DFT results

Calculations on Ni4Rh3Ir (C2/m) with r²SCAN yield a shortest Ni–Ir distance of 2.59 Å and a shortest Ni–Rh distance of 2.59 Å. With HISS+SOC, we obtain for a (100)-oriented Nb₃Ni₅Sb₅ surface (C2, No. 5) (slab thickness = 4.6 Å) a calculated electronic band gap of 0.00 eV. As measured, BAs (F-43m) has a thermal conductivity of 1000 W/(m K). With r²SCAN, we obtain for cubic BAs (F-43m) an orientation-averaged phonon thermal conductivity at room temperature of 1416 W/(m·K) and a lattice thermal conductivity (κxx + κyy + κzz)/3 at room temperature with one isotope per element of 1669 W/(m·K). Calculations on a vacant S site (Vac_S) in ordered Mg₀.₅Cd₀.₂₅Zn₀.₂₅S (I-42m, No. 121) (optimal growth conditions for forming the defect) with r2SCAN with HSE06 band edges yield a formation energy at the VBM for charge state +2 of -1.32 eV, a formation energy at the VBM for charge state +1 of 0.64 eV, a formation energy at the VBM for charge state 0 of 2.23 eV, a formation energy at the VBM for charge state -1 of 5.82 eV and a formation energy at the VBM for charge state -2 of 9.61 eV. With r2SCAN+U and HSE06, we obtain for ZnCrSF5 (P1) a largest longitudinal component of the piezoelectric stress tensor in any direction of 0.30 C/m2, a max. longitudinal piezo coefficient d of 8.2 pC/N, a maximum shear piezoelectric charge constant of 12.3 pC/N, a magnitude of the hydrostatic piezoelectric strain constant of 10.4 pC/N, a highest longitudinal piezoelectric coefficient g of 192 mV m/N and a maximum piezoelectric coupling k² for the thickness mode of 2.7 %. With r2SCAN with spin–orbit coupling, we obtain for CoPt₂Zn (I4/mmm, No. 139) an orbital moment of Co for c-axis magnetisation of 0.082 μB, an orbital moment of Zn for c-axis magnetisation of 0.004 μB and a zinc orbital moment m_orb for S ∥ a of 0.001 μB. Experiment gives Ti3Ir (Pm-3n) a volume of 15.71 Å³/atom (diffraction). Calculations on A15 Ti₃Ir with r²SCAN yield an atomic volume of 15.7 A^3/atom. Calculations on double perovskite Ca₂FeOsO₆ with r2SCAN+U shifted to the HSE06 gap yield a real part of the refractive index for E ∥ c at 589 nm of 2.58, a RI (589 nm, ⊥ bc plane) of 2.60 and a b-axis refractive index at 589 nm of 2.63. With DD-RSH-CAM, we obtain for C replacing N (C_N) in MgAl₂SiN₄ (I-42m, No. 121) a transition level ε(0/1-) measured from the VBM of 3.05 eV and a transition level ε(0/1-) measured down from the CBM of 2.45 eV. With HSE06, we obtain for a (11-20)-oriented RbLi₂SbBr₆ surface (R-3, No. 148) (slab thickness = 10.3 Å) a surface electron affinity (EA) of 3.56 eV. Calculations on Y₂BeO₄ (Pnma, No. 62) with r²SCAN yield a principal EFG component Vzz at the Be site of 1.24 ×10²¹ V/m², an EFG asymmetry parameter η at the Be site of 0.08, a Be NQCC (absolute value) of 1.59 MHz and a maximum beryllium nuclear quadrupole resonance (NQR) frequency of 0.795 MHz. With r2SCAN, without spin-orbit coupling, over all directions, we obtain for Ag₂HgGeS₄ (I-42m, No. 121) an electron effective mass m* of 0.13 m_0. Calculations on Zr2NiAl5 (Pbam) with r²SCAN yield a free-carrier plasma energy without interband screening of 3.65 eV, a lowest unscreened intraband plasma energy over electric-field directions of 3.42 eV, a lowest-energy plasmon of 16.73 eV, a solar absorptance αs (opaque) of 46 %, a visible light transmission (VLT) through a 10 nm film of 23 % and a hyperbolic spectral bandwidth Δ(ħω) of 0.00 eV. With PBEsol, we obtain for NaCa3Ta2O9 (P-3m1) (on the lattice of NaBa3Ta2O9) a density of states within about 0.4 eV of the Fermi energy of 0.551 states/eV per atom. Experimentally, SnS (Pnma) has a band gap of 1.08 eV (300 K, optical absorption). Calculations on α-SnS (Pnma) with PBEsol yield a calculated electronic band gap of 0.58 eV. Calculations on GaN(000-1) contacted by La₂Ni₃ with r²SCAN yield an areal energy density of the interface of 0.23 J/m^2. With r²SCAN, we obtain for Y3PtIn3Si2 (P-62m) a reflectance at 450 nm of 55 %, a reflectance at 550 nm of 52 %, a reflectance at 633 nm of 49 % and a reflectance at 650 nm of 50 %. With r²SCAN, we obtain for NiPd6Sb2 (R-3m) a logarithmic volume derivative of the magnetic moment of 11.3 and a modulus of hydrostatic compression of 151 GPa. With r²SCAN, we obtain for HoZn₅ (P6₃/mmc, No. 194) a bulk resistivity times mean free path along the axis where the product is largest of 29.2 ×10⁻¹⁶ Ω m². Calculations on NASICON-type RbZr₂(PO₄)₃ with r²SCAN yield a principal EFG component Vzz at the Rb site of -6.51 ×10²¹ V/m², an EFG asymmetry parameter η at the Rb site of 0.00, a Rb NQCC (absolute value) of 21.0 MHz, a maximum rubidium nuclear quadrupole resonance (NQR) frequency of 10.5 MHz, a principal EFG component Vzz at the Zr site of -2.38 ×10²¹ V/m² and an EFG asymmetry parameter η at the Zr site of 0.00. Calculations on Cu2HgSiTe2S2 (C2) with r²SCAN yield an elastic stiffness constant C44 of 36.6 GPa, an elastic stiffness constant C55 of 24.0 GPa, an elastic stiffness constant C66 of 36.9 GPa, an elastic stiffness constant C15 of -12.3 GPa, an elastic stiffness constant C25 of 2.7 GPa and an elastic stiffness constant C35 of 7.7 GPa. Calculations on Sr2Pb2EuCu3O8 (P4/mmm) with r²SCAN yield an E_hull of 7 meV atom⁻¹, a cohesive energy of 4.68 eV/atom, a crystal density of 7.63 g/cc and a formation energy E_f calculated with spin–orbit coupling (SOC) of -1.793 eV/atom. Calculations on Sc2ZrZn (P4mm) with r2SCAN+SOC yield an atomic volume of 21.7 A^3/atom. Measurements on NdFeO3 (Pnma) find a density of 6.96 g/cm³ (single crystal, X-ray density, X-ray diffraction). With r²SCAN, we obtain for NdFeO₃ (Pnma, No. 62) a crystal density of 6.95 g/cc and an energy relative to competing phases of -25 meV atom⁻¹.